Calculated properties

1. VO2 (space group Fm-3m), on the lattice of WO2: LDA+U D(E) averaged from about 0.2 eV below to about 0.2 eV above EF 0.738 states/eV per atom, average Fermi velocity 1.974 10⁵ m/s, spin polarization near the Fermi level 85.69 %, maximum atom-resolved spin moment 1.381 μB
2. BaSiN₂ (space group No. 64), (021)-oriented surface, terminated by SiN₂ over Ba, from the bulk band edges: hybrid DFT (HSE06) surface electron affinity 0.19 eV
3. PrZnSn intermetallic (space group No. 194): DFT (r2SCAN) ε2 at 0.5 eV excluding the intraband (Drude) term 2.4, ε2 at 0.75 eV excluding the intraband (Drude) term 10, ε2 at 1 eV excluding the intraband (Drude) term 28, ε2 at 1.25 eV excluding the intraband (Drude) term 32, ε2 at 1.5 eV excluding the intraband (Drude) term 30, ε2 at 2 eV excluding the intraband (Drude) term 18
4. Zn₂Cd₃TeSe₄ (space group No. 44): HSE06 + spin-orbit coupling intrinsic S at T = 900 K (DOS scattering model) -670 uV/K
5. Pt₅GaAs (platinum gallium arsenide) (space group No. 123), Sn_As, on 1 of 4 sublattice sites: hybrid DFT (HSE06) D(E) averaged from about 0.4 eV below to about 0.4 eV above EF 0.198 states/eV per atom
6. Sr₄MgGa₂ intermetallic (space group No. 166): DFT (r2SCAN) R at λ = 450 nm 58 %, R at λ = 550 nm 52 %, R at λ = 633 nm 48 %, R at λ = 650 nm 48 %
7. CuLiK₃SiAs₃ (space group No. 174): hybrid DFT (HSE06) calculated E_gap 0.71 eV
8. Rb₂LiNp₃S₈ (rubidium lithium neptunium sulfide) (space group No. 1): r2SCAN+rVV10 300 K effective density of valence-band states NV 1.8e+20 per cm³, splitting between the top valence band and the next same-spin band 0.02 eV, depth of the opposite-spin valence-band top below the VBM 0.73 eV
9. LuTaO4 (space group I41/a): DFT (r2SCAN) calculated E_gap 4.88 eV
10. CsCuO (space group Pnma), temperature: 600, bands: hse06, carriers: holes, doping: 19: strained cells' levels (r2SCAN, without spin-orbit coupling) deformation potential E_def of the valence band 2.2 eV
11. Sc5Mo2 (space group I4/mmm): DFT (r2SCAN) N_3d(EF) of Sc in states/(eV·Sc atom) 0.56, N_4d(EF) of Mo in states/(eV·Mo atom) 0.45
12. CaScGe (calcium scandium germanide) (space group No. 129): DFT (r2SCAN) Sc quadrupolar coupling constant CQ (absolute value) 3.53 MHz, highest pure quadrupole resonance frequency of scandium 0.755 MHz, electric field gradient Vzz at Ge 1.48 ×10²¹ V/m², asymmetry parameter η of the Ge EFG tensor 0.00, Ge quadrupolar coupling constant CQ (absolute value) 7.03 MHz, highest pure quadrupole resonance frequency of germanium 1.17 MHz
13. Gd₂O₃ (gadolinium oxide) (space group No. 12): HSE06, on the structure from r2SCAN, of the electrons alone, at long wavelengths refr. index 2.017, optical birefringence 0.050 [lab value: Gd2O3 (Ia-3): refractive index = 1.96]
14. Mn₂Pd₈Sn intermetallic (space group No. 12): DFT (r2SCAN) Sn 5p electron count per atom (filled states) 2.5, occupied Sn 5p band center relative to the Fermi level -4.13 eV
15. TiCu₂Al₂ intermetallic (space group No. 139): DFT (r2SCAN) volume 14.0 Å3/atom
16. Nb₂Ba₄TeO₁₂ (space group No. 160), hole carriers: HSE06 + spin-orbit coupling (remark: The holes are so heavy that they may hop rather than move in bands, which the calculation assumes) Seebeck coefficient at 300 K and a carrier concentration of 1e+18 cm⁻³ 777 uV/K, Seebeck coefficient at 300 K and a carrier concentration of 1e+19 cm⁻³ 578 uV/K, Seebeck coefficient at 300 K and a carrier concentration of 1e+20 cm⁻³ 381 uV/K, Seebeck coefficient at 300 K and a carrier concentration of 1e+21 cm⁻³ 189 uV/K
17. YN₅H₂₇B₃ (space group No. 173): r2SCAN + spin-orbit coupling magnitude of the valence-band spin splitting 0.00 meV, conduction-electron spin splitting 0.00 meV
18. Co5NiSi6 (space group C2/m): DFT (r2SCAN) magnetization M 0.27 μB/atom
19. cubic ZnS (110) deposited on tetragonal CuGaSe₂ (110): r2SCAN+rVV10 with HSE06 band edges valence band offset (ZnS relative to CuGaSe₂) -1.26 eV, conduction band offset (ZnS relative to CuGaSe₂) 0.784 eV
20. monoclinic TaBiBa₂O₆, ε_biax = +3% in the (010) plane, all other strains zero: CAM-B3LYP calculated lowest direct bandgap 6.547 eV [lab value: TaBiBa2O6 (R-3): band gap = 3.2 eV (film, 40 nm, optical absorption)]
21. Au₂Zn₂Bi intermetallic (space group No. 139): DFT (r2SCAN) Bi quadrupolar coupling constant CQ (absolute value) 46.5 MHz, highest pure quadrupole resonance frequency of bismuth 7.75 MHz
22. Al₄GaP₂As₃ (space group No. 160): DFT (r2SCAN) electron effective mass 0.34 m_e
23. Cs3K2VF9 (space group C2/m): r2SCAN+U shifted to the HSE06 gap real part of the refractive index at 589 nm with the electric field 13° off the a axis 1.50, n (E ∥ b, λ = 589 nm) 1.51, principal index of refraction at λ = 589 nm with vibration direction 14° from c 1.51
24. Cs₂NpO₆ (space group No. 71): hybrid DFT (HSE06) calculated direct band gap 2.70 eV, calculated SOC-corrected band gap 2.57 eV